{"compound": "velikite (Cu2HgSnS4)", "method": "r2SCAN, harmonic, at constant volume", "harmonic heat capacity C_V at 298 K (r2SCAN) [J/(mol K)]": 184.0}
{"compound": "LaRhPdGe2", "space_group": "No. 129", "method": "r2SCAN, harmonic, at constant volume", "harmonic heat capacity C_V at 298 K (r2SCAN) [J/(mol K)]": 119.0}
{"compound": "TaW2B", "space_group": "No. 141", "method": "r2SCAN, harmonic, at constant volume", "harmonic heat capacity C_V at 298 K (r2SCAN) [J/(mol K)]": 84.0}
{"compound": "BiSbS3", "space_group": "No. 62", "method": "r2SCAN+rVV10, harmonic, at constant volume", "harmonic heat capacity C_V at 298 K (r2SCAN) [J/(mol K)]": 117.0}
{"compound": "sodium germanate (Na2GeO3)", "space_group": "No. 36", "method": "r2SCAN, harmonic, at constant volume", "harmonic heat capacity C_V at 298 K (r2SCAN) [J/(mol K)]": 117.6}
{"compound": "BaCu3S3", "space_group": "No. 223", "system": "element: Ba", "method": "r2SCAN, harmonic, at constant volume", "harmonic heat capacity C_V at 298 K (r2SCAN) [J/(mol K)]": 163.1}
{"compound": "Ca2Ge7O16", "space_group": "P-4b2", "method": "r2SCAN, harmonic, at constant volume", "harmonic heat capacity C_V at 298 K (r2SCAN) [J/(mol K)]": 440}
{"compound": "ScSbO4", "space_group": "No. 119", "method": "r2SCAN, harmonic, at constant volume", "harmonic heat capacity C_V at 298 K (r2SCAN) [J/(mol K)]": 109.2}
{"compound": "V2MnB2", "space_group": "No. 127", "method": "r2SCAN, harmonic, at constant volume", "harmonic heat capacity C_V at 298 K (r2SCAN) [J/(mol K)]": 89.0}
{"compound": "β-Ge3N4", "space_group": "P63/m", "method": "r2SCAN, harmonic, at constant volume", "harmonic heat capacity C_V at 298 K (r2SCAN) [J/(mol K)]": 114.1}
{"compound": "CaNb2CN2", "space_group": "P63/mmc", "method": "r2SCAN, harmonic, at constant volume", "harmonic heat capacity C_V at 298 K (r2SCAN) [J/(mol K)]": 114.0}
{"compound": "Hf5Zr4", "space_group": "No. 193", "method": "r2SCAN, harmonic, at constant volume", "harmonic heat capacity C_V at 298 K (r2SCAN) [J/(mol K)]": 217.8}
{"compound": "ThRhPd2", "space_group": "No. 123", "method": "r2SCAN+rVV10, harmonic, at constant volume", "harmonic heat capacity C_V at 298 K (r2SCAN) [J/(mol K)]": 96.8}
{"compound": "FeSi-type ruthenium monosilicide (RuSi)", "space_group": "No. 198", "method": "r2SCAN, harmonic, at constant volume", "harmonic heat capacity C_V at 298 K (r2SCAN) [J/(mol K)]": 42.8}
{"compound": "NaLa2AuO6", "space_group": "No. 14", "system": "element: Au", "method": "r2SCAN, harmonic, at constant volume", "harmonic heat capacity C_V at 298 K (r2SCAN) [J/(mol K)]": 202}
{"compound": "Sc6CN2", "space_group": "C2/m", "method": "r2SCAN, harmonic, at constant volume", "harmonic heat capacity C_V at 298 K (r2SCAN) [J/(mol K)]": 184.5}
{"compound": "Ni3PdGe4", "space_group": "No. 11", "method": "r2SCAN, harmonic, at constant volume", "harmonic heat capacity C_V at 298 K (r2SCAN) [J/(mol K)]": 187.2}
{"compound": "SrBC2", "space_group": "No. 14", "method": "r2SCAN+rVV10, harmonic, at constant volume", "harmonic heat capacity C_V at 298 K (r2SCAN) [J/(mol K)]": 65.2}
{"compound": "olivine-type Ca2SiSe4", "method": "r2SCAN, harmonic, at constant volume", "harmonic heat capacity C_V at 298 K (r2SCAN) [J/(mol K)]": 161.7}
{"compound": "Sr2CaPtSbTe2", "space_group": "No. 194", "method": "r2SCAN, harmonic, at constant volume", "harmonic heat capacity C_V at 298 K (r2SCAN) [J/(mol K)]": 170.1}
{"compound": "ordered TiGe0.75Si0.25", "space_group": "No. 11", "method": "r2SCAN, harmonic, at constant volume", "harmonic heat capacity C_V at 298 K (r2SCAN) [J/(mol K)]": 44.6}
{"compound": "BaPd5Sb4", "space_group": "No. 82", "system": "element: Ba", "method": "r2SCAN, harmonic, at constant volume", "harmonic heat capacity C_V at 298 K (r2SCAN) [J/(mol K)]": 241}
{"compound": "indium(III) phosphide (InP)", "observed": "heat capacity = 45.4 J/(mol K) (298.15 K, evaluated compilation)", "method": "r2SCAN+rVV10, harmonic, at constant volume", "harmonic heat capacity C_V at 298 K (r2SCAN) [J/(mol K)]": 45.0}
{"compound": "HfPt4Zn3", "space_group": "Pmma", "method": "r2SCAN, harmonic, at constant volume", "harmonic heat capacity C_V at 298 K (r2SCAN) [J/(mol K)]": 192.8}